Calculated properties

formula, space group, system, measured, method, V/N [Å3/atom]
orthorhombic Ir2Ta, Cmcm, -, -, PBEsol, 15
orthorhombic Mn3FeB2, Fmm2, "(001) biaxial strain, ε = -1%", -, PET-OMat-S (machine-learned potential), 9
chalcopyrite silver aluminium selenide, -, -, volume = 23.83 Å³/atom (diffraction), r2SCAN0, 24
NaLiTlPO4, I-4, -, -, WC, 13
rhombohedral Al2AsSb, R3m, -, -, SevenNet-l3i5 (machine-learned potential), 27
cubic Ta63N64Po, Fm-3m, spin-restricted, -, r²SCAN, 11
hexagonal germanium arsenide (GeAs), P63/m, -, -, r²SCAN, 39
trigonal GeSiC, P3m1, pressurized to 3 GPa, -, HSE12s, 14
CdGe2, R-3m, -, -, r2SCAN-L, 23
tetragonal AlMoNbAg, P4mm, -, -, LAK, 18
trigonal ZnCd2Te2Se, P3m1, -, -, r2SCAN+rVV10, 30
PbMg2Se2Te, Immm, -, -, PBEsol, 25
MgCdPt2In2, P-4m2, +2% biaxial strain in the (001) plane, -, HSE06, 22
monoclinic Cd6Si2As5Cl5, C2, -, -, r2SCAN+rVV10, 25
La5SbS4, I4/mmm, -, -, r2SCAN+rVV10, 27
triclinic C9H22ClNO6, P-1, -, -, r2SCAN+rVV10, 8
Zr2Sn, Cmmm, -, -, HSE06, 22
monoclinic Cd4SSeTe2, Cm, -, -, Stillinger-Weber (force field), 30
orthorhombic HgLi2SiS2Se2, Fmm2, -, -, SevenNet-0+D3(BJ) (machine-learned potential), 22
orthorhombic silver(I) tungstate (Ag2WO4), Pnnm, -, -, HSE06, 14
Co2PdFe9, P4/mmm, -, -, EAM (force field), 12
Co4SbAs3, Pm, -, -, r²SCAN, 14
Mg4SSe2Te, Aem2, -, -, PET-OMat-S (machine-learned potential), 28
tetragonal GaAu3Ba, I4mm, -, -, PBEsol, 23